SrTa2O6 [Pnma] (on the r2SCAN structure) was studied in G0W0@r2SCAN, where its computed minimum direct band gap equals 5.30 eV. As measured, it has a band gap of 4.4 eV (orthorhombic).

SiC [P42/mnm] was studied in hybrid DFT (HSE06), where its computed minimum direct band gap equals 3.83 eV. In experiments on SiC (3C, F-43m), the smallest direct gap is 5.8 eV (X5v-X1c critical point transition, assigned with band calculation, reflectivity).

Within GW (G0W0@r2SCAN), SrSiTeO$_6$ [No. 149] is found to have a computed minimum direct band gap of 6.79 eV, a QP weight at the VBM of 0.79, a Z$_{CBM}$ of 0.84, a computed band gap with SOC of 6.59 eV and a computed lowest direct bandgap including spin-orbit interaction of 6.79 eV.

Tl$_2$Ba$_2$O$_5$ [No. 62] was studied in hybrid DFT (HSE06), where its computed minimum direct band gap equals 1.24 eV, its computed band gap with SOC equals 1.25 eV and its computed lowest direct bandgap including spin-orbit interaction equals 1.25 eV.

BaRu2Xe5F22 [Fmmm] was studied in DFT (r2SCAN), where its computed minimum direct band gap equals 2.29 eV and its computed band gap with SOC equals 2.01 eV.

Within r2SCANh, Cu$_2$InAlS$_4$ [No. 82] is found to have a computed minimum direct band gap of 1.94 eV, a computed band gap with SOC of 1.92 eV, a density of 4.17 g/cm3 and an energy relative to the most stable decomposition products of 4 meV/atom.

Th2H2TeS2 [R-3m] was studied in hybrid DFT (HSE06), where its computed minimum direct band gap equals 3.47 eV, its computed band gap with SOC equals 3.15 eV and its computed lowest direct bandgap including spin-orbit interaction equals 3.15 eV.

Within hybrid DFT (HSE06), K$_2$PoTeO$_6$ [No. 225] is found to have a computed minimum direct band gap of 3.22 eV, a computed band gap with SOC of 1.69 eV and a computed lowest direct bandgap including spin-orbit interaction of 2.96 eV.

K3PaSn2S6 [C2/m] was studied in hybrid DFT (HSE06), where its computed minimum direct band gap equals 2.17 eV, its computed band gap with SOC equals 1.96 eV and its computed lowest direct bandgap including spin-orbit interaction equals 2.06 eV.

Within hybrid DFT (HSE06), ScCl$_3$ (scandium(III) chloride) [No. 148] is found to have a computed minimum direct band gap of 5.37 eV and a computed band gap with SOC of 5.14 eV.

ZnGaAlS$_4$ [No. 82] was studied in hybrid DFT (HSE06), where its computed minimum direct band gap equals 4.08 eV and its computed band gap with SOC equals 4.05 eV.

CsKTe [No. 129] was studied in hybrid DFT (HSE06), where its computed minimum direct band gap equals 2.85 eV, its computed band gap with SOC equals 2.60 eV and its computed lowest direct bandgap including spin-orbit interaction equals 2.60 eV.

K$_2$BeSe$_2$ [No. 72] was studied in hybrid DFT (HSE06), where its computed minimum direct band gap equals 3.98 eV and its computed band gap with SOC equals 3.76 eV.

AlSiTe [No. 166] was studied in r2SCAN+rVV10, where its computed minimum direct band gap equals 1.57 eV and its computed band gap with SOC equals 1.09 eV.

Within hybrid DFT (HSE06), C16H14Br2N2 [P21/c] is found to have a computed minimum direct band gap of 4.06 eV and a computed band gap with SOC of 4.05 eV.

Within DFT (r2SCAN), Ba$_2$Ge [No. 225] is found to have a computed minimum direct band gap of 0.17 eV.

Within B3LYP, alpha-NiS [P63/mmc] is found to have a computed minimum direct band gap of 2.52 eV.

Within hybrid DFT (HSE06), C$_{22}$H$_{18}$Br$_4$O$_4$ [No. 12] is found to have a computed minimum direct band gap of 0.72 eV and a computed band gap with SOC of 0.71 eV.

Within hybrid DFT (HSE06), Y$_2$Zr$_2$O$_7$ (yttrium zirconate) [No. 8] is found to have a computed minimum direct band gap of 5.37 eV and a computed band gap with SOC of 5.20 eV.

Within hybrid DFT (HSE06), LiCu$_2$PdCl$_6$ [No. 1] is found to have a computed minimum direct band gap of 0.75 eV.

NaLiB$_2$N$_2$H$_{10}$ [No. 2] was studied in hybrid DFT (HSE06), where its computed minimum direct band gap equals 5.72 eV.

Cs$_5$KF$_6$ [No. 12] was studied in hybrid DFT (HSE06), where its computed minimum direct band gap equals 7.35 eV and its computed band gap with SOC equals 7.30 eV.

BaLa$_2$Ti$_3$O$_{10}$ [No. 63] was studied in hybrid DFT (HSE06), where its computed minimum direct band gap equals 3.65 eV and its computed band gap with SOC equals 3.61 eV. When BaLa2Ti3O10 (C222) is measured, the band gap is 3.33 eV (powder, diffuse reflectance).

Within r2SCAN+U, Rb$_2$GaNpBr$_6$ [No. 14] is found to have a computed minimum direct band gap of 2.68 eV and a computed band gap with SOC of 2.57 eV.